DFT results

cubic perovskite cesium strontium chloride; DFT (r2SCAN); density 2.981 g/cm3; average nearest-neighbor distance 3.069 Å; a-axis lattice constant 5.668 Å; avg. NN distance at the Sr site (6 neighbors) 2.834 Å
Ba2ZnN2 (I4/mmm); DFT-PBEsol; cell volume per atom 21.9 Å^3/atom; vs experimental value: volume 22.51 Å³/atom (diffraction)
titanium diantimonide (I4/mcm); vdW-DF2; calculated E_g 0.00 eV
PdPt2S3 (P4_2/mmc); HSEsol; ΔH_f -0.62 eV/atom
LaCrO3 (R-3c); r²SCAN+U; density 6.75 g/cm3; E_hull (compound itself excluded from the hull) -126 meV per atom; vs experimental value: LaCrO3 (perovskite, Pnma): density 6.74 g/cm³
ordered AlSb0.75As0.25 (P-43m); DFT-PBEsol; cell volume per atom 27.6 Å^3/atom
AsSeI (P3m1); DFT (r2SCAN); density 5.16 g/cm3; E_hull (compound itself excluded from the hull) 52 meV per atom; cohesive energy E_c 2.35 eV/atom
EuTiO3(OH) (C2/m), U: 5, valence: 3; r²SCAN+U, with Eu³⁺ and U = 5 eV; position of the highest occupied 4f level (r2SCAN+U) -3.1 eV; lowest-lying empty 4f level position calculated with r2SCAN + Hubbard U 2.5 eV